* LaAgAu in Imm2, #44: r2SCAN energy above competing phases 19 meV/atom, states at Fermi level 0.76 per eV per atom
* gamma TiAl, pressurized to 6 GPa: r2SCAN resistivity from phonons at 300 K (in the basal plane) 13.19 μΩ cm, resistivity from phonons at 300 K (along c) 23.81 μΩ cm, electron-phonon coupling constant λ 0.380, electrons' mean free path at 300 K 6.561 nm [observed: TiAl (phase not stated) at ambient pressure: resistivity = 48.5 μΩ cm (fused sample)]
* LaAs₂ in Cc, #9: r2SCAN+rVV10, an upper bound depth of the polar well 64.5 meV per atom, barrier to reversing the polarisation 64.5 meV per atom
* CaCu₂S₂ in I4₁/amd, #141, temperature: 300: PET-OMat, anharmonic (SCPH), at 300 K, on a structure that the potential relaxed and DFT didn't volume at 300 K by SCPH in a learned potential 20.05 Å³ per atom
* Na₂SrGeSe₄ in I4̄2m, #121: HSE06 calculated least direct gap 2.65 eV
* Sr2CrRuO6 in R-3, transition: Curie: r2SCAN linear response, mean field mean-field Curie temperature by linear response 795 K
* Tm₂O₃ in C2/m, #12: HISS (remark: 4f levels left out) calculated band gap by HISS 6.65 eV, calculated excess of the least direct gap over the band gap by HISS 0.19 eV [observed: Tm2O3 (Ia-3): band gap = 5.4 eV (optical edge)]
* W₂Ta in I4/mmm, #139, at the lattice parameters of W₂Mo: PBEsol density of states within about 0.2 eV of the Fermi level 0.351 states/eV per atom, mean Fermi velocity 8.970 10⁵ m/s, Drude plasma energy (mean over directions) 7.353 eV, Drude plasma energy (in the basal plane) 7.517 eV, Drude plasma energy (along c) 7.015 eV, resistivity times mean free path, ρλ (mean over directions) 9.106 10⁻¹⁶ Ω m²
* HfZrCO in P4/mmm, #123: PBEsol elastic Debye temperature 521.5 K
* Nb3C14Te6 in P3: r2SCAN+rVV10 (remark: the magnetic order is undecided) largest atomic moment 0.34 μB, magnetisation 0.04 T, size of the spin polarisation at Fermi level 18 %
* AgFeBr₄ in P4̄2c, #112: r2SCAN+U+rVV10 calculated least direct gap 1.79 eV
* ZrMoC in I4₁md, #109: r2SCAN density of states within about 0.2 eV of the Fermi level 0.525 states/eV per atom, Drude plasma energy (mean over directions) 2.611 eV, Drude plasma energy (in the basal plane) 2.800 eV, Drude plasma energy (along c) 2.184 eV, resistivity times mean free path, ρλ (mean over directions) 19.56 10⁻¹⁶ Ω m², resistivity times mean free path, ρλ (in the basal plane) 17.77 10⁻¹⁶ Ω m²
* cubic Rb₂S: GW (G0W0 from PBE) calculated smallest direct gap 4.059 eV
* YHg in Pm3̄m, #221: PBEsol lattice constant a 3.666 Å, density 9.758 g/cm³, mean distance to the nearest neighbour 3.175 Å, mean distance from Hg to its 8 nearest neighbours 3.175 Å [observed: a = 3.68 Å (diffraction)]
* LuThPt₂ in Fm3̄m, #225: r2SCAN net moment 0.00 μB per atom
* Li₂ZnH₄ in Fd3̄m, #227: r2SCAN density 2.30 g/cm³, energy above competing phases 26 meV/atom, cohesive energy 2.25 eV/atom
* Li₂Rh₃B₂ in Pbam, #55: r2SCAN+rVV10 calculated band gap 0.00 eV
* zinc-blende BP in F-43m, at 5 GPa: HSE06@PBE calculated band gap 1.93 eV [observed: BP (adamantine, F-43m) at ambient pressure: band gap = 2.0 eV (300 K)]
* fluorite-type SrF₂, pressurized to 3 GPa: PBE lowest optical phonon at the zone centre (negative if imaginary) 237.0 cm⁻¹
* CuAs₂O₄ in P4₂/mbc, #135: r2SCAN energy of formation -1.13 eV per atom
* SnSiO4 in I-4: PET-OMat-S (machine-learned potential) volume 18.5 Å³ per atom
* ZrMn₂FePt₄ in I4/mmm, #139: r2SCAN density 14.06 g/cm³, energy above competing phases 49 meV/atom, cohesive energy 5.71 eV/atom, states at Fermi level 0.36 per eV per atom
* GeSi3 in P3m1: PBE0@PBE calculated band gap 1.51 eV
* AuOBr in Cmme, #67: HSE06 calculated least direct gap 1.38 eV